Compound  Symmetry  Functional  Result  experimental value
Ga2Te5  I4/m, #87  GGA-PBEsol  αV/3 (300 K) 12.69 10⁻⁶/K; linear thermal expansion coefficient perpendicular to the c axis at 300 K 12.75 10⁻⁶/K; linear thermal expansion coefficient parallel to the c axis at 300 K 12.57 10⁻⁶/K; overall Grueneisen parameter (T = 300 K) 0.636; isobaric heat capacity Cp at T = 300 K 170.59 J/(mol K); entropy at 298.15 K 310.73 J/(mol K)  -
1T-NiTe2  P-3m1, #164  GGA-PBEsol  αV/3 (300 K) 13.15 10⁻⁶/K; overall Grueneisen parameter (T = 300 K) 1.321; isobaric heat capacity Cp at T = 300 K 74.10 J/(mol K); entropy at 298.15 K 117.39 J/(mol K)  heat capacity 75.9 J/(mol K) (298.15 K), standard entropy 120.3 J/(mol K) (CdI2 type, 298.15 K, relative to 0 K, zero-point entropy excluded, calorimetry)
PdPtS2  I4122, #98  r²SCAN  αV/3 (300 K) 4.310 10⁻⁶/K; overall Grueneisen parameter (T = 300 K) 0.792; isobaric heat capacity Cp at T = 300 K 87.36 J/(mol K); entropy at 298.15 K 111.76 J/(mol K)  -
tetragonal PdO  P42/mmc  PET-OMAD-S (machine-learned potential)  αV/3 (300 K) 5.492 10⁻⁶/K; overall Grueneisen parameter (T = 300 K) 0.982; isobaric heat capacity Cp at T = 300 K 38.88 J/(mol K); entropy at 298.15 K 41.78 J/(mol K)  linear thermal expansion coefficient 7.7 10⁻⁶/K (tetragonal, along c, 293 to 1023 K), heat capacity 31.51 J/(mol K) (298.15 K), standard entropy 38.9 J/(mol K) (298.15 K)
ordered MgGeAs1.5P0.5  C2, #5  GGA-PBEsol  αV/3 (300 K) 3.521 10⁻⁶/K; overall Grueneisen parameter (T = 300 K) 0.397; isobaric heat capacity Cp at T = 300 K 91.20 J/(mol K); entropy at 298.15 K 126.36 J/(mol K)  -
Nb6PdAu  Pm-3, #200  r²SCAN  αV/3 (300 K) 7.152 10⁻⁶/K; overall Grueneisen parameter (T = 300 K) 1.793; isobaric heat capacity Cp at T = 300 K 199.92 J/(mol K); entropy at 298.15 K 296.40 J/(mol K)  -
rock-salt ZrP  -  r²SCAN  αV/3 (300 K) 8.853 10⁻⁶/K; overall Grueneisen parameter (T = 300 K) 1.866; isobaric heat capacity Cp at T = 300 K 45.84 J/(mol K); entropy at 298.15 K 54.40 J/(mol K)  -
Mo3CP2  R32, #155  PET-OMAD-S (machine-learned potential)  αV/3 (300 K) 5.504 10⁻⁶/K; overall Grueneisen parameter (T = 300 K) 1.574; isobaric heat capacity Cp at T = 300 K 122.88 J/(mol K); entropy at 298.15 K 114.30 J/(mol K)  -
rock-salt YAs  Fm-3m  r²SCAN  αV/3 (300 K) 9.625 10⁻⁶/K; overall Grueneisen parameter (T = 300 K) 1.480; isobaric heat capacity Cp at T = 300 K 48.12 J/(mol K); entropy at 298.15 K 67.60 J/(mol K)  -
PtInSn  F-43m  r²SCAN  αV/3 (300 K) 11.26 10⁻⁶/K; overall Grueneisen parameter (T = 300 K) 1.999; isobaric heat capacity Cp at T = 300 K 75.09 J/(mol K); entropy at 298.15 K 127.59 J/(mol K)  -
In4Bi3Sb  P-43m, #215  PET-OMAD-S (machine-learned potential)  αV/3 (300 K) 3.277 10⁻⁶/K; overall Grueneisen parameter (T = 300 K) 0.337; isobaric heat capacity Cp at T = 300 K 195.28 J/(mol K); entropy at 298.15 K 393.92 J/(mol K)  -
chalcopyrite MgSiAs2  I-42d  GGA-PBEsol  αV/3 (300 K) 2.853 10⁻⁶/K; overall Grueneisen parameter (T = 300 K) 0.334; isobaric heat capacity Cp at T = 300 K 89.08 J/(mol K); entropy at 298.15 K 118.96 J/(mol K)  -
BaCu2O2  I41/amd  GGA-PBEsol  αV/3 (300 K) 8.328 10⁻⁶/K; overall Grueneisen parameter (T = 300 K) 0.827; isobaric heat capacity Cp at T = 300 K 107.75 J/(mol K); entropy at 298.15 K 163.10 J/(mol K)  -
SrCN2  C2/m, #12  r²SCAN  αV/3 (300 K) 7.981 10⁻⁶/K; overall Grueneisen parameter (T = 300 K) 0.849; isobaric heat capacity Cp at T = 300 K 70.40 J/(mol K); entropy at 298.15 K 85.52 J/(mol K)  -
ScTi  Pmma  r²SCAN  αV/3 (300 K) 7.403 10⁻⁶/K; overall Grueneisen parameter (T = 300 K) 0.875; isobaric heat capacity Cp at T = 300 K 48.88 J/(mol K); entropy at 298.15 K 63.36 J/(mol K)  -
SrFe2P2  I4/mmm  PET-OMAD-S (machine-learned potential)  αV/3 (300 K) 11.12 10⁻⁶/K; overall Grueneisen parameter (T = 300 K) 1.184; isobaric heat capacity Cp at T = 300 K 109.30 J/(mol K); entropy at 298.15 K 124.25 J/(mol K)  -
Sn3C5  P-43m, #215  r²SCAN  αV/3 (300 K) 5.602 10⁻⁶/K; overall Grueneisen parameter (T = 300 K) 1.248; isobaric heat capacity Cp at T = 300 K 141.84 J/(mol K); entropy at 298.15 K 136.48 J/(mol K)  -
Pt4InSn7  P-43m, #215  r²SCAN  αV/3 (300 K) 11.84 10⁻⁶/K; overall Grueneisen parameter (T = 300 K) 2.098; isobaric heat capacity Cp at T = 300 K 300.2 J/(mol K); entropy at 298.15 K 506.6 J/(mol K)  -
CdSe  Fm-3m  PET-OMAD-S (machine-learned potential)  αV/3 (300 K) 28.20 10⁻⁶/K; overall Grueneisen parameter (T = 300 K) 3.074; isobaric heat capacity Cp at T = 300 K 52.70 J/(mol K); entropy at 298.15 K 91.46 J/(mol K)  CdSe (P63mc): linear thermal expansion coefficient 3.8 10⁻⁶/K (300 K), heat capacity 49.58 J/(mol K) (single crystal, 300 K); CdSe (hexagonal, P63mc): standard entropy 83.3 J/(mol K) (298 K)
Pd4Al7In  P-43m  r²SCAN  αV/3 (300 K) 10.13 10⁻⁶/K; overall Grueneisen parameter (T = 300 K) 1.630; isobaric heat capacity Cp at T = 300 K 283.8 J/(mol K); entropy at 298.15 K 367.3 J/(mol K)  -
rock-salt SnAs  -  PET-OMAD-S (machine-learned potential)  αV/3 (300 K) 18.54 10⁻⁶/K; overall Grueneisen parameter (T = 300 K) 2.215; isobaric heat capacity Cp at T = 300 K 50.56 J/(mol K); entropy at 298.15 K 88.02 J/(mol K)  -
TiSn3O8  C222, #21  r²SCAN  αV/3 (300 K) 2.454 10⁻⁶/K; overall Grueneisen parameter (T = 300 K) 0.548; isobaric heat capacity Cp at T = 300 K 221.8 J/(mol K); entropy at 298.15 K 211.8 J/(mol K)  -
YAg  Pm-3m, #221  PET-OMAD-S (machine-learned potential)  αV/3 (300 K) 16.63 10⁻⁶/K; overall Grueneisen parameter (T = 300 K) 1.913; isobaric heat capacity Cp at T = 300 K 50.26 J/(mol K); entropy at 298.15 K 91.10 J/(mol K)  -
L12 LaPb3  -  GGA-PBEsol  αV/3 (300 K) 17.39 10⁻⁶/K; overall Grueneisen parameter (T = 300 K) 2.024; isobaric heat capacity Cp at T = 300 K 103.64 J/(mol K); entropy at 298.15 K 216.12 J/(mol K)  linear thermal expansion coefficient 17.7 10⁻⁶/K (298 K, thermal expansion measured between 77 and 900 K)